{"formula": "YSbPb2O6 (C2/c, 40 atoms per cell, 300 K, diffraction)", "source": "experimental", "volume of the conventional unit cell": "573.3 Å³, or 14.33 Å³ per atom"}
{"formula": "CoF2 (tetragonal, P42/mnm, Z = 2)", "source": "experimental", "volume of the conventional unit cell": "70.3 Å³, or 11.72 Å³ per atom"}
{"formula": "La4Pb3 (I-43d, Z = 4, diffraction)", "source": "experimental", "volume of the conventional unit cell": "946.6 Å³, or 33.81 Å³ per atom"}
{"formula": "K2MnF6 (Fm-3m, Z = 4, powder, experimental value quoted from Hoppe and Hofmann)", "source": "experimental", "volume of the conventional unit cell": "555.4 Å³, or 15.43 Å³ per atom"}
{"formula": "C7H11CuI2N2 (C2/m, Z = 4, 296 K, diffraction)", "source": "experimental", "volume of the conventional unit cell": "1161 Å³, or 12.62 Å³ per atom"}
{"formula": "CeMg3 (BiF3 type (D03), Fm-3m, Z = 4)", "source": "experimental", "volume of the conventional unit cell": "411.2 Å³, or 25.70 Å³ per atom"}
{"formula": "TmCo12B6 (SrNi12B6 type, R-3m, hexagonal axes, Z = 3, 298 K)", "source": "experimental", "volume of the conventional unit cell": "571.8 Å³, or 10.03 Å³ per atom"}
{"formula": "AlLi (δ, Fd-3m, 16 atoms per cell, precipitate in Al-Li alloys)", "source": "experimental", "volume of the conventional unit cell": "259.7 Å³, or 16.23 Å³ per atom"}